CoNi2Rh intermetallic (I4/mmm, No. 139) / DFT-r2SCAN / shortest Co–Rh bond length: 2.52 Å / dNN(Ni–Ni): 2.52 Å
La4IrPd (C2/c), 193Ir Mössbauer spectrum / DFT-r2SCAN / isomeric shift of iridium referred to Ir metal: 3.43 mm/s
Ni5GaTe2 (nickel gallium telluride) (I4/mmm, No. 139) / r²SCAN+rVV10 / energy of exfoliation: 26.7 meV/Å² / exfoliation energy per atom: 44 meV/atom / monolayer DOS at EF: 0.35 per eV per atom / work function of the layer: 4.42 eV / geometric thickness of one layer (without vdW radii): 6.83 Å
PtSn4-type IrSn4 / mBEEF / volume per atom: 22.7 Å³ per atom; vs lab value: IrSn4 (I41/acd): volume 22.66 Å³/atom (diffraction)
Nb12RuSn3 (Pmmm) / DFT-r2SCAN / plasma frequency: 2.29 eV / RMS Fermi velocity: 2.18 ×10⁵ m/s / ρ0λ product: 22.5 ×10⁻¹⁶ Ω m² / lowest plasma frequency ωp: 2.12 eV / plasma frequency along the direction where it is highest: 2.39 eV / ρ0λ along the best axis: 20.8 ×10⁻¹⁶ Ω m²
Cu2HgSnTe3Se (Cm) / r²SCAN with spin–orbit coupling (remark: The undoped crystal's own electrons and holes change the coefficient by 10 μV/K or more up to 10²⁰ per cm³ at 300 K, up to 10²⁰ at 600 K and up to 10²⁰ at 900 K, and the second set's often at heavier doping and lower temperature too. Those values, of which some even have their sign reversed, hang on the overlap, and on giving electrons and holes the same relaxation time. r2SCAN can close a real gap. HSE06 gives these bands a gap of 0.15 eV) / Seebeck coefficient α without doping (third most conductive axis, T = 300 K): 12 μV/K / Seebeck coefficient α without doping (third most conductive axis, T = 600 K): -1 μV/K / Seebeck coefficient α without doping (third most conductive axis, T = 900 K): -10 μV/K
Ac3 I1 O4 (P4/mmm, No. 123), temperature: 600 K / DFT-r2SCAN / median phonon MFP for thermal transport: 5.2 nm / median vg (heat carriers): 1.8 km s⁻¹ / median τph (heat carriers): 3.2 ps
CoPtSi2 (cobalt platinum silicide) (Pmc2_1, No. 26) / AM05 / density of states within about 0.2 eV of the Fermi energy: 0.232 states/eV per atom
Y3Ag2Si4 (yttrium silver silicide) (C2/m, No. 12) / DFT-r2SCAN / C11: 158 GPa / C12: 66.0 GPa / C13: 54.2 GPa / C22: 181 GPa / C23: 67.8 GPa / C33: 179 GPa
Ce2Ir3Be intermetallic (R-3m, No. 166) / DFT-r2SCAN / volume per atom: 17.0 Å³ per atom
MnSc2S4 (manganese scandium sulfide) (Fd-3m, No. 227) / DFT-r2SCAN / Mn-projected mean phonon frequency: 162 1/cm / Sc-projected mean phonon frequency: 209 1/cm / S-projected mean phonon frequency: 240 1/cm
Rh2Fe3 (I4/mmm) / DFT-PBEsol / density of states within about 0.2 eV of the Fermi energy: 1.003 states/eV per atom / DOS spin polarization near EF: -45.26 % / Voigt–Reuss–Hill shear modulus: 86.17 GPa / VRH Young's modulus: 226.8 GPa / elastic stiffness coefficient c11: 276.0 GPa / elastic stiffness coefficient c12: 167.6 GPa
Fe2 O1 S2 Sr1 (Pmmn, No. 59) / r²SCAN shifted to the HSE06 gap / n(0): 2.39 / electronic dielectric constant: 5.73 / real refractive index (589 nm): 2.72 / long-wavelength Δn: 0.310 / optical anisotropy Δn (589 nm): 0.669 / direct absorption onset at α = 1 μm⁻¹: 2.52 eV
B4 Ge1 O7 (Pmn2_1, No. 31) / DFT-r2SCAN / band-gap shift per unit pressure: -1.2 meV/GPa / calculated band gap volume deformation potential: 0.17 eV / calculated direct-gap volume deformation potential aV: -1.23 eV / hydrostatic bulk modulus: 139 GPa
F4 I1 Rb1 (C2/c, No. 15) / r²SCAN shifted to the HSE06 gap / nb(589 nm): 1.59 / n at 589 nm along the indicatrix axis 13° from the crystallographic c axis: 1.60 / n (λ = 589 nm, E at 20° to a): 1.72
Mn2Al intermetallic (I4/mmm, No. 139) / DFT-r2SCAN / reflectance at 450 nm: 46 % / reflectance at 550 nm: 49 % / reflectance at 633 nm: 52 % / reflectance at 650 nm: 53 %
trigonal Ge2Sb2Te5(0001)/cubic BaF2(111) heterointerface / r²SCAN+rVV10 with HSE06 band edges / valence band step from BaF2 to Ge2Sb2Te5: 4.23 eV / conduction band step from BaF2 to Ge2Sb2Te5: -4.27 eV
kyawthuite (BiSbO4), substitutional chlorine impurity at the oxygen site (ClO), 8f (0.19, 0.46, 0.68), growth conditions giving the lowest defect formation energy / r²SCAN with HSE06 band edges / E_form (EF at midgap): 1.80 eV
beta-ZnP2 (P21/c) / DFT-r2SCAN / one-dimensional √⟨u²⟩ for P at 0 K: 4.7 pm / one-dimensional √⟨u²⟩ for P at 300 K: 7.9 pm / one-dimensional √⟨u²⟩ for Zn at 0 K: 4.5 pm / one-dimensional √⟨u²⟩ for Zn at 300 K: 9.0 pm
RhAu4 intermetallic (I4/m, No. 87) / DFT-r2SCAN / rhodium 4d density of states at the Fermi energy per eV per rhodium atom: 1.29 / gold 5d density of states at the Fermi energy per eV per gold atom: 0.11
BaMgNiF6 (barium magnesium nickel fluoride) (P-31c, No. 163), (10-11) face, terminated by F over F and Mg, from the bulk band edges / DFT-HSE06 / surface electron affinity χ: 1.47 eV
KNaZnH4 (P21/m) / DFT-r2SCAN / hull distance: 1 meV/atom / atomization energy per atom: 2.10 eV atom⁻¹ / ρ: 2.18 g/cm3
AlSBr (R3m) / PET-OMAD-S+D3(BJ) (machine-learned potential) / volume per atom: 23.2 Å³ per atom
Rb3Li2I5 (rubidium lithium iodide) (Immm, No. 71) / DFT-PBEsol / E_f: -1.53 eV atom⁻¹
Y3Co4Ge4 (yttrium cobalt germanide) (Immm, No. 71) / DFT-r2SCAN / yttrium 4d density of states at the Fermi energy per eV per yttrium atom: 0.23 / cobalt 3d density of states at the Fermi energy per eV per cobalt atom: 0.39 / germanium 4s density of states at the Fermi energy per eV per germanium atom: 0.009 / germanium 4p density of states at the Fermi energy per eV per germanium atom: 0.16
h-BN (P6_3/mmc, No. 194), aluminum–vacancy complex (AlB–VB) / DFT-HSE06 (remark: Al_B–v_B(0) has rearranged away from the named sites; shallow levels aren't counted) / highest charge state in which the defect is stable: 0 e
BaPt4B4 (barium platinum boride) (I4/m, No. 87) / DFT-r2SCAN / real part of the dielectric function at 633 nm: 0.12 / imaginary part of the dielectric constant at a wavelength of 633 nm: 18
C1b MnPtSb / DFT-r2SCAN / plasma frequency: 5.31 eV / RMS Fermi velocity: 8.43 ×10⁵ m/s / ρ0λ product: 15.2 ×10⁻¹⁶ Ω m² / degree of transport spin polarisation: 76 %
AmGe(PO4)2 (C2/m) / DFT-r2SCAN / me* along b: 0.42 m₀ / effective mass of electrons at an angle of 8° to [10−1]: 0.47 m₀ / effective mass of electrons at an angle of 5° to [101]: 0.59 m₀
Cr1 P2 Rb1 Se7 (C2, No. 5) / r²SCAN+rVV10 / effective hole mass 2° away from the [101] direction: 0.99 m₀ / effective hole mass 19° away from the [10−1] direction: 7.9 m₀ / hole effective mass along the b axis: 47 m₀
Hf5Si4 (P63/mcm) / DFT-r2SCAN / hafnium 5d density of states at the Fermi energy per eV per hafnium atom: 0.50 / silicon 3p density of states at the Fermi energy per eV per silicon atom: 0.12
CsKUCl6 (cesium potassium uranium chloride) (P-31c, No. 163) / r²SCAN+U / magnitude of e²qQ/h at the K site: 1.18 MHz / highest nuclear quadrupole resonance frequency of potassium: 0.588 MHz / principal EFG component Vzz at the Cl site: 4.07 ×10²¹ V/m² / quadrupole asymmetry parameter for chlorine: 0.23 / magnitude of e²qQ/h at the Cl site: 8.04 MHz / highest nuclear quadrupole resonance frequency of chlorine: 4.06 MHz